{"formula": "monoclinic Ag2I4MoO14", "sg": "#15", "xc": "MS2", "cell parameter a [Å]": 12.502, "unit-cell parameter b [Å]": 5.681, "cell parameter along the c axis [Å]": 17.461, "crystallographic angle β [deg]": 99.39}
{"formula": "monoclinic AlGaInN3", "sg": "#8", "case": "biaxial ε_∥ = -0.8%, (010) plane", "xc": "r2SCAN meta-GGA", "cell parameter a [Å]": 10.76, "unit-cell parameter b [Å]": 3.264, "cell parameter along the c axis [Å]": 4.592, "mass per unit volume [g cm⁻³]": 5.771, "mean nearest-neighbour (NN) spacing [Å]": 1.932, "d_min(Al–first shell) [Å]": 1.867}
{"formula": "orthorhombic Rh3ScZr2", "sg": "#71", "xc": "r2SCAN meta-GGA", "cell parameter a [Å]": 3.250, "unit-cell parameter b [Å]": 4.388, "cell parameter along the c axis [Å]": 14.82, "mass per unit volume [g cm⁻³]": 8.427, "mean nearest-neighbour (NN) spacing [Å]": 2.703}
{"formula": "ottemannite Sn2S3", "sg": "Pnma", "measured": "a = 8.878, b = 3.751, c = 14.02 Å (diffraction, on the paper's own axes)", "xc": "r²SCAN+D3", "cell parameter a [Å]": 8.993, "unit-cell parameter b [Å]": 3.754, "cell parameter along the c axis [Å]": 14.067}
{"formula": "monoclinic CdSnTe4Zn2", "sg": "#12", "case": "biaxial ε_∥ = +3%, (010) plane", "xc": "r2SCAN meta-GGA", "cell parameter a [Å]": 14.49, "unit-cell parameter b [Å]": 4.120, "cell parameter along the c axis [Å]": 7.479, "mass per unit volume [g cm⁻³]": 6.590, "mean nearest-neighbour (NN) spacing [Å]": 2.929, "d_min(Sn–first shell) [Å]": 3.133}
{"formula": "orthorhombic CaMoN4Sr2", "sg": "#31", "xc": "r2SCAN meta-GGA", "cell parameter a [Å]": 7.678, "unit-cell parameter b [Å]": 6.890, "cell parameter along the c axis [Å]": 5.569}
{"formula": "tetragonal BiSbU", "sg": "#129", "xc": "DFT (PBEsol)", "cell parameter a [Å]": 4.353, "cell parameter along the c axis [Å]": 8.639}
{"formula": "δ-CW", "measured": "a = 2.906, c = 2.837 Å (CW type)", "xc": "revPBE+D3", "cell parameter a [Å]": 2.893, "cell parameter along the c axis [Å]": 2.827}
{"formula": "epsilon-InSe", "sg": "P-6m2", "case": "B substituting for Se (site 2 of 2), 1 in 16", "xc": "r²SCAN+D3(BJ)", "cell parameter a [Å]": 4.022, "cell parameter along the c axis [Å]": 16.66, "mean dopant-site bond length (CN = 3) [Å]": 2.271, "atomic volume change ΔΩ/Ω_0 [%]": -1.325}
{"formula": "tetragonal Cr2F2OSr2Te2", "sg": "#139", "case": "at 12 GPa", "xc": "r2SCAN meta-GGA", "cell parameter a [Å]": 4.138, "cell parameter along the c axis [Å]": 17.88, "mass per unit volume [g cm⁻³]": 6.384, "mean nearest-neighbour (NN) spacing [Å]": 2.391, "mean bond length between the Te site and its 4 nearest neighbours [Å]": 2.794}
{"formula": "Ge3Bi2Se3Te3", "sg": "R3m", "xc": "r²SCAN+rVV10", "cell parameter a [Å]": 4.137, "cell parameter along the c axis [Å]": 63.08, "mass per unit volume [g cm⁻³]": 6.689, "mean nearest-neighbour (NN) spacing [Å]": 2.840}
{"formula": "AsGa", "case": "In(Ga) defect, substituted fraction x = 1/27", "xc": "r2SCAN meta-GGA", "cell parameter a [Å]": 5.683, "mean dopant-site bond length (CN = 4) [Å]": 2.586, "atomic volume change ΔΩ/Ω_0 [%]": 0.888}